r²SCAN gives diplatinum silicide (Fm-3m) a density of states N(E) averaged over approximately EF ± 0.2 eV of 0.547 states/eV per atom and a Fermi-surface average of vF of 5.283 10⁵ m/s.
r²SCAN+U gives BaMnIrO6 (P312) a 2p-projected electron count per O site in the occupied bands of 4.9 and an occupied O 2p band centre relative to the VBM of -3.33 eV.
a Pourbaix diagram (r²SCAN, with tabulated energies of ions and oxides) predicts that calcium tetrafluoroborate (I-4m2) (pH: 7) has a Pourbaix decomposition energy at pH 7 and 1.23 V of 0.46 eV/atom, a proportion of atoms other than O and H forming aqueous or gaseous species at 1.23 V and pH 7 of 100 % and a Pilling–Bedworth ratio for the O-containing solids formed at pH 7 and 1.23 V of 0.0.
revTPSS gives AuAgPd2In2 (P3m1) (remark: doubtful: it includes the strain energy of another functional's geometry) an enthalpy of formation of -0.34 eV/atom.
r²SCAN predicts that Ca2YPt (Amm2) has a 4d-projected electron count per Y site in the occupied bands of 2.2, an occupied Y 4d band center relative to the Fermi level of -2.28 eV, a 5d-projected electron count per Pt site in the occupied bands of 9.2 and an occupied Pt 5d band center relative to the Fermi level of -3.57 eV.
r²SCAN gives ScCuGa (C2/m) a compression modulus of 104 GPa.
r²SCAN gives HfZrAu2 (P4mm) a phonon-limited in-plane resistivity ρab at 300 K of 14.52 uOhm cm, a phonon-limited electrical resistivity ρc at 300 K of 24.99 uOhm cm, a λe-ph of 0.266 and an electron MFP at 300 K of 8.881 nm.
DD-PBE0 predicts that Li2TiF6 (P-31m) (on the lattice of Li2HfF6) has a calculated minimum direct band gap of 9.407 eV.
GGA-PBEsol gives the (20-21) Nb2Co3Ge surface (P63/mmc) (nonmagnetic calculation) a surface energy per unit area of 2.69 J/m^2.
r²SCAN predicts that HfAgZnIn (P4mm) has an atomic volume of 18.5 Å^3/atom.
r²SCAN predicts that Hf5Te4 (I4/m) has a Fermi-level DOS projected onto Hf 5d orbitals (per eV per Hf atom) of 0.89, a Fermi-level DOS projected onto Te 5s orbitals (per eV per Te atom) of 0.008 and a Fermi-level DOS projected onto Te 5p orbitals (per eV per Te atom) of 0.12.
r²SCAN gives La6Ni3Zn (P21/m) a net spin moment of 0.06 μB/atom.